{"compound": "Co5Ge", "space_group": "Cmmm", "method": "MACE-MPA-0 (machine-learned potential)", "Voigt–Reuss–Hill shear modulus [GPa]": 82.09, "polycrystalline Young's modulus (Hill) [GPa]": 214.4, "Voigt-Reuss-Hill Poisson ratio ν_VRH": 0.306, "longitudinal wave velocity of the polycrystalline aggregate [km s⁻¹]": 5.706, "polycrystalline transverse sound velocity [km s⁻¹]": 3.018, "Debye temperature from elastic wave velocities [K]": 447.9}
{"compound": "trigonal Ag₂TcF₆", "space_group": "P3̄m1", "method": "PBEsol", "calculated band gap [eV]": 0.00}
{"compound": "rhombohedral Ba₂CaC₆O₆N₆", "space_group": "R3̄", "system": "O vacancy, at the chemical potentials of the host's decomposition phases", "method": "r2SCAN with HSE06 band edges", "remark": "further charges may be stable", "E_form at the VBM (q = +2) [eV]": -1.14, "E_form at the VBM (q = +1) [eV]": -0.27, "E_form at the VBM (q = 0) [eV]": 2.00, "E_form at the VBM (q = -1) [eV]": 7.30, "E_form at the VBM (q = -2) [eV]": 13.32}
{"compound": "triclinic C₈H₄Cl₁₂CuN₆", "space_group": "P1̄", "method": "r2SCAN+rVV10", "magnetisation μ_0M [T]": 0.022}
{"compound": "tetragonal Hf₄AlSn", "space_group": "I422", "method": "r²SCAN", "electric field gradient (EFG) V_zz at hafnium nuclei [×10²¹ V/m²]": -10.6, "Hf-site field-gradient asymmetry parameter": 0.07, "magnitude of the Hf quadrupole coupling constant [MHz]": 863, "highest Hf NQR frequency [MHz]": 185, "electric field gradient (EFG) V_zz at aluminum nuclei [×10²¹ V/m²]": 2.65, "Al-site field-gradient asymmetry parameter": 0.00}
{"compound": "CaAgSbTe3", "space_group": "P21/m", "system": "interstitial H, in the growth that favours it most", "method": "r2SCAN+rVV10 with HSE06 band edges", "E_form at the VBM (q = +1) [eV]": 1.01, "E_form at the VBM (q = -1) [eV]": 2.40}
{"compound": "orthorhombic ZrCoNi", "space_group": "Cmcm", "system": "cell parameters taken from TaCoNi", "method": "PBEsol", "Debye temperature from elastic wave velocities [K]": 399.9}
{"compound": "monoclinic K₄NaLiB₂P₄", "space_group": "Cm", "system": "pressure: 1 GPa", "method": "r2SCANh", "calculated band gap [eV]": 2.65}
{"compound": "orthorhombic Sc₂Mo₃Si₄", "space_group": "Pnma", "method": "r²SCAN", "scandium 3d occupation number per atom": 2.0, "occupied Sc 3d band centre relative to E_F [eV]": -2.46, "molybdenum 4d occupation number per atom": 5.5, "occupied Mo 4d band centre relative to E_F [eV]": -2.73, "silicon 3p occupation number per atom": 2.8, "occupied Si 3p band centre relative to E_F [eV]": -3.74}
{"compound": "tetragonal MgCoZn₂", "space_group": "I4/mmm", "method": "r²SCAN", "net magnetic moment μ [μB/atom]": 0.28}
{"compound": "Sc2PdZn3", "space_group": "Fmmm", "method": "r²SCAN", "Sc-3d N(E_F) per eV per Sc atom": 0.78, "Pd-4d N(E_F) per eV per Pd atom": 0.13, "Zn-3d N(E_F) per eV per Zn atom": 0.009}
{"compound": "Mg2Si", "space_group": "Fm-3m", "method": "r²SCAN", "temperature coefficient of the band gap at 300 K [meV/K]": -0.12, "zero-point renormalisation (ZPR) of E_g [meV]": -35, "total bandgap shift (zero-point + thermal) at 300 K [meV]": -56, "change in band gap from 0 to 300 K [meV]": -21, "mean optical dielectric constant": 12.80, "experiment": "electronic permittivity 13.3 (300 K, quoted from Madelung's handbook)"}
{"compound": "hexagonal Ta₂S₃", "space_group": "P6₃22", "method": "r²SCAN", "hole effective mass in the ab plane [m₀]": 0.68, "effective hole mass along the crystallographic c axis [m₀]": 0.59}
{"compound": "tetragonal K₂InCl₄F", "space_group": "P4/mmm", "method": "r2SCAN+rVV10", "ΔE_hull [meV atom⁻¹]": 0.0, "cohesive energy [eV per atom]": 3.49, "volumetric mass density [g/cm³]": 2.73}
{"compound": "orthorhombic Nb₂Ru₃Pd₃", "space_group": "Pmmm", "method": "r²SCAN", "unscreened Drude plasma energy [eV]": 4.96, "minimum unscreened plasma energy over polarizations [eV]": 4.00, "ħω of the lowest plasmon [eV]": 9.43, "−Re(ε)/Im(ε) at a wavelength of 633 nm": 0.01, "opaque-surface solar absorptance α_sol [%]": 34, "luminous transmittance T_lum for a 10 nm thin film [%]": 9}
{"compound": "LaZnAlGe2", "space_group": "P3m1", "method": "r²SCAN", "mean atomic volume [Å^3/atom]": 22.3}